First-principles data

* trigonal Zn2NaKSb2 (P-3m1, #164): PET-OMAD-S+D3(BJ) (machine-learned potential) formation energy -0.30 eV/atom
* delta′-NbN: r²SCAN plasma frequency 3.10 eV, rms Fermi velocity 4.76 ×10⁵ m/s, resistivity times mean free path 25.1 ×10⁻¹⁶ Ω m², lowest plasma frequency 2.92 eV, highest plasma frequency 3.42 eV, resistivity times mean free path along best axis 20.0 ×10⁻¹⁶ Ω m² [experiment: NbN (Fm-3m): plasma energy = 10.6 eV (film, ellipsometry)]
* tetragonal Co4LaGe2 (P4_2/mnm, #136): r²SCAN states at the Fermi level per eV per atom of its element (La 5d) 0.34, states at the Fermi level per eV per atom of its element (La 4f) 0.11, states at the Fermi level per eV per atom of its element (Co 3d) 0.73, states at the Fermi level per eV per atom of its element (Ge 4s) 0.019, states at the Fermi level per eV per atom of its element (Ge 4p) 0.31
* monoclinic Cd4K2Cs2AsP3 (Cm, #8), P = 0.5 GPa: CHGNet 0.3.0 (machine-learned potential) (remark: without LO-TO splitting) highest zone-center phonon 227 cm-1
* PaOTe (P4/nmm): r²SCAN+rVV10 permittivity at 633 nm (ε1) 11, permittivity at 633 nm (ε2) 6.0
* tetragonal Ag3MgSc2 (P4/mmm, #123): r²SCAN shear modulus 31.7 GPa, Young's modulus 84.0 GPa, Poisson ratio 0.33, density 6.26 g/cm³, hydrostatic bulk modulus 80.3 GPa, universal anisotropy index 1.7
* orthorhombic In4PtBa (Pmma, #51): r²SCAN absorption of a small sphere in water (400 to 700 nm) 14 μm²/μm³, absorption of a small sphere in water (700 to 1350 nm) 3.8 μm²/μm³
* cubic Rh3SmC (Pm-3m, #221), holes: r²SCAN with spin–orbit coupling (remark: The undoped crystal's own electrons and holes change the coefficient by 10 μV/K or more up to 10²⁰ per cm³ at 300 K, up to 10²¹ at 600 K and up to 10²¹ at 900 K, and the second set's often at heavier doping and lower temperature too. Those values, of which some even have their sign reversed, hang on the overlap, and on giving electrons and holes the same relaxation time. r2SCAN can close a real gap. In the DFT code and without spin-orbit coupling, HSE06 gives these bands no gap) Seebeck coefficient at 900 K (doping 1e+18 per cm³) -12 μV/K, Seebeck coefficient at 900 K (doping 1e+19 per cm³) -12 μV/K, Seebeck coefficient at 900 K (doping 1e+20 per cm³) -11 μV/K, Seebeck coefficient at 900 K (doping 1e+21 per cm³) 8 μV/K
* orthorhombic Y2O3 (Pnma, #62), without spin polarization: r²SCAN+U density 5.32 g/cm³ [experiment: Y2O3 (bixbyite, Ia-3): density = 5.06 g/cm³ (single crystal)]
* CrB2 (R-3m), -2.4% biaxial strain in the (10-10) plane: r²SCAN density of states within about 0.2 eV of the Fermi level 0.356 states/eV per atom, energy relative to the unstrained cell 22.17 meV/atom, mean in-plane stress, positive in tension -19.72 GPa
* cubic Fe3V (Pm-3m, #221): SevenNet-0 (machine-learned potential) lowest optical phonon at the zone centre (negative if imaginary) 89.30 cm⁻¹
* tetragonal WPaO4 (I-4m2, #119): HSE computed band gap 1.70 eV
* MnPS3 (C2/m), (11-2) surface, ending in S (out of PS) over S, Mn, P (out of PS) and S, from the bulk band edges: HSE surface electron affinity 3.51 eV
* triclinic K3Ge(OH)S3·H2O (P-1, #2), K vacancy (V_K), 2i site at (0.25, 0.74, 0.44), in equilibrium with the host's decomposition products: r²SCAN with HSE06 band edges (remark: further charges may be stable) formation energy with Fermi level at valence band top (charge 0) 1.37 eV, formation energy with Fermi level at valence band top (charge -1) 2.50 eV
* tetragonal SnPt2CaSi (P4/nmm, #129): r²SCAN absorption of a small sphere in water (400 to 700 nm) 28 μm²/μm³, absorption of a small sphere in water (700 to 1350 nm) 5.1 μm²/μm³
* orthorhombic Pt2PdLa2 (Immm, #71): r²SCAN unscreened plasma energy of free electrons 4.26 eV, least unscreened plasma energy over polarisations 3.63 eV, lowest plasmon 10.90 eV, sunlight absorbed by an opaque piece 48 %, daylight through a 10 nm film 32 %, width of hyperbolic range 0.00 eV